## thio-LISICON Li4GeS4
r2SCAN results
mean atomic volume: 19 Å^3/atom
lab value: volume 18.59 Å³/atom (diffraction)

## Ti-Ta-Mn compound TiTaMn [#74]
r2SCAN with spin–orbit coupling results
magnetocrystalline anisotropy K: 1.37 MJ/m³
magneto-crystalline anisotropy energy E_MCA: 0.41 meV per magnetic atom
net spin magnetization: 0.12 T

## LiSr2NH2 [#62]
r2SCAN results
√⟨u²⟩ per Cartesian component for Li at 298 K: 0.135 Å
√⟨u²⟩ per Cartesian component for Sr at 298 K: 0.103 Å
√⟨u²⟩ per Cartesian component for N at 298 K: 0.104 Å
√⟨u²⟩ per Cartesian component for H at 298 K: 0.188 Å

## platinum silicide PtSi [#63]
r2SCAN results
resistivity–mean free path product along the worst axis: 23.8 ×10⁻¹⁶ Ω m²

## cesium potassium sulfide CsKS [#62]
r2SCAN+rVV10 shifted to the HSE06 gap results
long-wavelength index of refraction: 1.90
electronic dielectric constant: 3.61
index of refraction at 589 nm: 1.97
long-wavelength birefringence: 0.016
Δn at 589 nm: 0.021
Abbe number (νd): 16

## AgP3Se6 [#5]
r2SCAN+rVV10 and r2SCAN results
max. thickness-shear k²: 21.9 %
largest thin-film piezoelectric coefficient e31,f: 1.99 C/m²
maximum energy harvesting figure of merit: 6.7 GPa

## Mg3Si2B14 [#6]
r2SCAN+rVV10 results
magnetic moment: 0.0 Bohr magnetons per atom

## copper magnesium vanadium oxide CuMg2V2O8 [#14]
r2SCAN+U results
remark: with a line 94% as strong at 658 cm⁻¹
strongest IR peak wavenumber: 809 1/cm

## cesium iridium germanide CsIrGe [#129]
r2SCAN+rVV10 results
total spin moment M_spin with spin–orbit coupling (SOC): 0.10 μB per formula unit

## Cu2AuAsS4 [#121]
r2SCAN results
reflectance at 450 nm: 37 %
reflectance at 550 nm: 31 %
reflectance at 633 nm: 27 %
reflectance at 650 nm: 27 %

## AlB2-type ScB2 [#191], uniaxial strain ∥ [0001]: +3%
LDA results
lowest zone-centre optic mode frequency (negative when imaginary): 405.8 1/cm

## yttrium molybdenum oxide Y2Mo3O12 [#113], substitutional cobalt impurity at the molybdenum site, 4e site (0.21, 0.71, 0.64)
DD-RSH-CAM results
E(0/+) - E_VBM: 0.84 eV
E_CBM - E(0/+): 6.21 eV
E(−/0) - E_VBM: 3.09 eV
E_CBM - E(−/0): 3.96 eV
E(2−/−) - E_VBM: 3.80 eV
E_CBM - E(2−/−): 3.25 eV

## SrZn(SeO4)2 [#148], conduction-band electrons
HSE06 with spin–orbit coupling results
S at carrier concentration 1e+18 cm⁻³ and T = 600 K: -481 μV/K
S at carrier concentration 1e+19 cm⁻³ and T = 600 K: -286 μV/K
S at carrier concentration 1e+20 cm⁻³ and T = 600 K: -116 μV/K

## ordered Sn2.5Si1.5Pb [#44], lattice parameters set to Sn5Ge2Si3 values
r2SCAN results
D(E) averaged from about 0.2 eV below to about 0.2 eV above EF: 0.166 states/eV per atom

## Hf-Mn-Ir-Rh compound HfMnIrRh [#216]
PET-OMat-S (machine-learned potential) results
remark: without LO-TO splitting
highest phonon wavenumber at q = 0 (without LO–TO splitting): 195 1/cm

## BaAgAuSiTe3Se [#1]
WC results
remark: doubtful: it includes the strain energy of another functional's geometry
ΔHf: -0.5 eV/atom